InCs4SbCl12 (space group P4/mmm) | r2SCAN+rVV10 | electron density of states mass: 1.2 m_e | effective density of conduction states at 300 K: 3.2e+19 per cm³ | distance to the next conduction band: 3.16 eV | hole mass: 2.5 m_e | hole density of states mass: 3.8 m_e | effective density of valence states at 300 K: 1.8e+20 per cm³
CdO (space group Fm-3m) | revTPSS (remark: the same as without the splitting, since it is a metal in revTPSS) | highest phonon at Γ with LO-TO splitting: 268 cm⁻¹ [experimental value: zone-centre LO phonon 65.5 meV, or 528 cm⁻¹]
SnHg2Cs3Br9 (space group P-3m1) | r2SCAN+rVV10 | interband ε2 (0.5 eV): 0.00 | interband ε2 (0.75 eV): 0.02 | interband ε2 (1 eV): 5.7 | interband ε2 (1.25 eV): 16 | interband ε2 (1.5 eV): 4.2 | interband ε2 (2 eV): 1.2
tetragonal CuGaS2 (101) covered by trigonal Cs2PtC2 (10-10) | r2SCAN+rVV10 | work of separation: 0.441 J/m² | shortest distance across: 2.51 Å | interface dipole: -2.06 eV
C8H12N2S2Zn2 (space group Cmc21) | r2SCAN+rVV10 | bulk modulus: 30 GPa
KOsF6 (space group R-3m) | DFT (PBEsol) | volume: 15.4 Å³ per atom [experimental value: KOsF6 (R-3): volume 15.14 Å³/atom (diffraction)]
SnCu2Sr (space group R-3m) | r2SCAN meta-GGA | field gradient Vzz (Sr): -4.63 ×10²¹ V/m² | field gradient's asymmetry (Sr): 0.00 | quadrupole coupling size (Sr): 34.1 MHz | highest NQR line (Sr): 5.69 MHz | field gradient Vzz (Cu): 6.05 ×10²¹ V/m² | field gradient's asymmetry (Cu): 0.00
FeUAs2 (space group P4/nmm) | r2SCAN meta-GGA | states at the Fermi level per eV per atom of its element (U 6d): 0.11 | states at the Fermi level per eV per atom of its element (U 5f): 0.37 | states at the Fermi level per eV per atom of its element (Fe 3d): 0.24 | states at the Fermi level per eV per atom of its element (As 4s): 0.005 | states at the Fermi level per eV per atom of its element (As 4p): 0.077
C22H12F8N6NiO2 (space group P-1) | r2SCAN with spin–orbit coupling | valence spin splitting: 0.00 meV | valence spin splitting coefficient α: 0.00 eV Å | conduction spin splitting: 0.00 meV | conduction spin splitting coefficient α: 0.00 eV Å
BaYMnSe4 (space group P-1) | r2SCAN+rVV10 | largest spin moment within a sphere: 3.89 μB
RbNpV2O8 (space group C2/m) | r2SCAN meta-GGA | energy above hull: 21 meV/atom | cohesive energy: 5.85 eV/atom | density: 4.10 g/cm³ | formation energy with spin-orbit coupling: -2.763 eV/atom
tetragonal InGaSb2 (100) [zincblende (110)] covered by monoclinic Zn2V2O7 (021) | r2SCAN+rVV10 | work of separation: 0.804 J/m² | shortest distance across: 1.93 Å | interface dipole: 0.741 eV
α-VSr2O4 (space group I4/mmm), O 1s core level, reference: IrO2, in space group 136 | r2SCAN meta-GGA | initial state part of the shift: -1.41 eV
ordered HgI0.5Br0.5 (space group I4mm) | r2SCAN+rVV10 | electrons per atom (filled shells, Hg 5d): 10 | band centre from the valence band top (filled shells, Hg 5d): -5.78 eV | electrons per atom (filled shells, I 5p): 5.5 | band centre from the valence band top (filled shells, I 5p): -1.73 eV | electrons per atom (filled shells, Br 4p): 5.6 | band centre from the valence band top (filled shells, Br 4p): -1.97 eV
RuMoV2 (space group P4/mmm) | r2SCAN meta-GGA | states at the Fermi level: 0.37 per eV per atom
Ag2SeBr5 (space group Cmcm) | r2SCAN+rVV10 | mean Bader basin volume (Ag): 20.4 Å³ | mean Bader basin volume (Se): 18.5 Å³ | mean Bader basin volume (Br): 33.0 Å³
SiP2O7 (space group P63/m), Al on Si's site | HSE06 hybrid DFT (remark: further charges may be stable) | transition level above valence band (0/-1): 0.84 eV | transition level below conduction band (0/-1): 7.35 eV
MnAg2RbCl6 (space group P-1) | r2SCAN+U+rVV10 | energy above hull: 62 meV/atom | density: 3.30 g/cm³
Zn3LaAs3 (space group Ama2) | r2SCAN meta-GGA | mean electron mass: 0.52 electron masses
MgCa2N2 (space group P21/c) | r2SCAN meta-GGA | electron density of states mass: 0.30 m_e | effective density of conduction states at 300 K: 4.2e+18 per cm³ | distance to the next conduction band: 1.14 eV | hole mass: 1.5 m_e | hole density of states mass: 2.4 m_e | effective density of valence states at 300 K: 9.3e+19 per cm³
PdOsRe3Ti5 (space group Pm), (20-1) slab | r2SCAN meta-GGA | surface energy: 2.97 J/m²
Al2Ge2O7 (space group C2/c), electrons | r2SCAN with spin–orbit coupling | Seebeck coefficient at 300 K (doping 1e+18 per cm³): -377 μV/K | Seebeck coefficient at 300 K (doping 1e+19 per cm³): -189 μV/K | Seebeck coefficient at 300 K (doping 1e+20 per cm³): -57 μV/K
PmBiO2Br2 (space group P4mm) | r2SCAN+rVV10 (remark: 4f levels left out) | calculated least direct gap: 2.97 eV
Pt3Se4S4 (space group R3) | MACE-MPA-0 (machine-learned potential) (remark: doubtful: the cell is unstable against strain in DFT) | bulk modulus: 64 GPa